[PET-OMAD-S (machine-learned potential)] hcp Ir: average linear CTE at 300 K = 8.018 ppm/K, Grüneisen coefficient at a temperature of 300 K = 3.067, heat capacity at constant pressure (300 K) = 24.47 J/(mol K), entropy at 298.15 K = 35.46 J/(mol K); vs experimental value: Ir (Fm-3m): linear thermal expansion coefficient 6.5 10⁻⁶/K (273 to 373 K), Grüneisen parameter 1.97, standard entropy 35.5 J/(mol K) (298.15 K, evaluated compilation); Ir (fcc, Fm-3m): heat capacity 25 J/(mol K) (298 K)
[PBEsol+DMFT] YMn2Ga2C (P4/mmm), -3% uniaxial strain along [100]: linear specific heat coefficient γ = 50.232 mJ/(mol K²)
[PBEsol+DMFT] Sc3TiSn2N2 (P3m1), -0.8% biaxial strain in the (0001) plane: linear specific heat coefficient γ = 7.640 mJ/(mol K²)
[r²SCAN] Mg2ZnAl (Pmmm, #47): E_hull = 66 meV atom⁻¹, cohesive energy E_c = 2.13 eV per atom, electronic DOS g(E_F) = 0.33 per eV per atom, bare electronic specific heat coefficient γ = 3.08 mJ/(mol K²), mass density = 3.22 g/cc
[r2SCAN+rVV10] La6Bi5Te (C2/m, #12): E_hull = 0.0 meV atom⁻¹, cohesive energy E_c = 4.80 eV per atom, electronic DOS g(E_F) = 0.24 per eV per atom, bare electronic specific heat coefficient γ = 6.8 mJ/(mol K²), mass density = 7.73 g/cc, spin-orbit-corrected formation energy per atom = -1.404 eV per atom
[r²SCAN] Cr2IrC (P6_3/mmc, #194): E_hull = 63 meV atom⁻¹, cohesive energy E_c = 5.49 eV per atom, electronic DOS g(E_F) = 0.66 per eV per atom, bare electronic specific heat coefficient γ = 6.20 mJ/(mol K²), mass density = 11.58 g/cc, spin-orbit-corrected formation energy per atom = -0.067 eV per atom
[r²SCAN] Fe3AlSi2 (P4/mmm, #123): E_hull = 18 meV atom⁻¹, cohesive energy E_c = 4.76 eV per atom, electronic DOS g(E_F) = 0.51 per eV per atom, bare electronic specific heat coefficient γ = 7.20 mJ/(mol K²), mass density = 6.58 g/cc
[r²SCAN] CoIr5Ga4 (P4/mmm, #123): E_hull = 26 meV atom⁻¹, cohesive energy E_c = 5.50 eV per atom, electronic DOS g(E_F) = 0.28 per eV per atom, bare electronic specific heat coefficient γ = 6.7 mJ/(mol K²), mass density = 15.78 g/cc, spin-orbit-corrected formation energy per atom = -0.302 eV per atom